DFT results

r²SCAN+D3(BJ) gives Ta2W3S8Se2 (space group Cm) a unit-cell parameter a of 12.57 Å, a b of 3.256 Å, a lattice parameter c of 14.53 Å, a D_calc of 7.721 g/cm^3, an average nearest-neighbor distance ⟨d_NN⟩ of 2.435 Å and a conventional unit-cell parameter β of 106.2 degrees.

r²SCAN+rVV10 predicts that ordered Rb0.5K1.5PaSe3 (space group C2/m) has a V/N of 32.0 Å3/atom.

r²SCAN predicts that Nd2BiO2 (space group I4/mmm) has a shear modulus G of 33.2 GPa, a Young's modulus of 85.9 GPa, a Poisson's ratio (μ) of 0.29, a D_calc of 7.83 g/cm^3, a B of 68.2 GPa and a universal anisotropy index A^U of 0.53.

r²SCAN predicts that Gd2W4O15 (space group P21/c) has an E_f of -2.71 eV atom⁻¹.

LDA predicts that HfPdNi2Ge2 (space group P4mm) (biaxially strained by +3% in the (001) plane) has a D(E) averaged from about 0.2 eV below to about 0.2 eV above E_F of 0.891 states/eV per atom, a strain energy of 9.903 meV per atom and a mean in-plane stress σ_∥ (positive = tensile) of 3.804 GPa.

HSE06 gives La2Sc2Ge2N (space group I4/mmm) a bulk modulus B_0 of 86 GPa.

r²SCAN gives K3In(IO3)6 (space group P-1) a bulk modulus B_0 of 30 GPa.

r²SCAN predicts that KZn4Sb3O12 (space group R3) (at 600 K) has an a-axis lattice thermal conductivity of 2.6 W/mK, a phonon thermal conductivity along b of 2.6 W/mK and a κ_lat (c axis) of 2.9 W/mK.

r²SCAN gives U3Au3Sn4 (space group I-43d) a number of electrons in occupied 5s states per Sn atom of 1.4, a centroid of the occupied Sn 5s PDOS (E_F = 0) of -7.27 eV, a number of electrons in occupied 5p states per Sn atom of 2.7 and a centroid of the occupied Sn 5p PDOS (E_F = 0) of -2.49 eV.

r²SCAN gives Li2CrTiSe4 (space group P2/m) a V/N of 18.9 Å3/atom.

BLYP predicts that B2 YMg (space group Pm-3m) has a unit-cell parameter a of 3.828 Å. Experimentally, it has a = 3.796 Å (experiment quoted from Pearson's Handbook).

r²SCAN+DMFT at 600 K with a fixed double counting, paramagnetic predicts that SrCr4N4 (space group I4/m) (double counting: fixed, bands: r2scan, kelvin: 600) has a DMFT bandgap E_g in the PM phase of 0.0 eV, a largest long-lived local moment of the paramagnet along a single axis from dynamical mean-field theory of 1.02 μ_B and a largest instantaneous local magnetic moment along one axis from DMFT of 2.21 μ_B.

r²SCAN predicts that YSc2AuO (space group P4/mmm) has a mean interband ε″ (800–2500 nm) of 22.

r²SCAN gives SrY5In6 (space group Immm) an ω_p of 3.32 eV, an rms Fermi velocity ⟨v_F²⟩^(1/2) of 4.90 ×10⁵ m/s, a ρλ of 24.0 ×10⁻¹⁶ Ω m², a minimum plasma energy ħω_p of 3.29 eV, a ħω_p (max) of 3.35 eV and a best-axis ρλ of 23.2 ×10⁻¹⁶ Ω m².

r²SCAN predicts that La6NiRuIn2 (space group R-3) has a V_zz at the La nucleus of 9.60 ×10²¹ V/m², a (V_xx − V_yy)/V_zz at the La site of 0.33, a magnitude of C_Q(La) of 47.8 MHz, a highest La NQR frequency of 10.1 MHz, a V_zz at the Ru nucleus of 0.80 ×10²¹ V/m² and a (V_xx − V_yy)/V_zz at the Ru site of 0.02.

HSE06 with spin–orbit coupling predicts that positive charge carriers (holes) in Sc2MoO6 (space group P42/mnm) has a Seebeck coefficient S at T = 600 K and doping concentration 1e+18 cm⁻³ of 673 μV/K, a Seebeck coefficient S at T = 600 K and doping concentration 1e+19 cm⁻³ of 475 μV/K, a Seebeck coefficient S at T = 600 K and doping concentration 1e+20 cm⁻³ of 280 μV/K and a Seebeck coefficient S at T = 600 K and doping concentration 1e+21 cm⁻³ of 107 μV/K.

r²SCAN gives Ba2GdO4 (space group I4/mmm) a V/N of 18.5 Å3/atom.

HSE06 gives the (10-11) facet of tungsten dinitride (WN2) (space group P6422) (d_slab = 11.9 Å) a surface electron affinity χ of 4.60 eV.

HSE06 predicts that Cd3Ti2O7 (space group Cmc21) (temperature: 300) has a lattice thermal conductivity along the most conductive direction at room temperature from the Boltzmann transport equation with HSE06 of 2.51 W/mK, a HSE06-BTE average κ_lat at room temperature with no isotope scattering of 2.51 W/mK, a 4ph share of the total scattering rate of heat-carrying phonons at room temperature (HSE06 phonon BTE) of 11.7 %, a phonon mean free path at 50% cumulative lattice thermal conductivity at room temperature (BTE, HSE06) of 30.2 nm, a κ_ph(300 K) along a from HSE06 Boltzmann transport calculations of 2.50 W/mK and a κ_ph,b (300 K, HSE06 BTE) of 2.50 W/mK.

HSE06 predicts that Cs2HgGeTe4 (space group I-42m) has a computed energy band gap of 1.19 eV.

r²SCAN gives BaCoGe (space group C2/m) a number of electrons in occupied 4p states per Ge atom of 3.7 and a centroid of the occupied Ge 4p PDOS (E_F = 0) of -2.27 eV.

r²SCAN predicts that ScPdAu4 (space group C2/m) has a computed energy band gap of 0.00 eV.

r²SCAN gives AuCdSb (space group F-43m) a C11 of 96.8 GPa, a C12 of 72.5 GPa and a C44 of 19.9 GPa.

PBEsol+D3 predicts that Cu4S3O (space group I-42m) (pressurized to 7.5 GPa) has a D(E) averaged from about 0.2 eV below to about 0.2 eV above E_F of 0.411 states/eV per atom.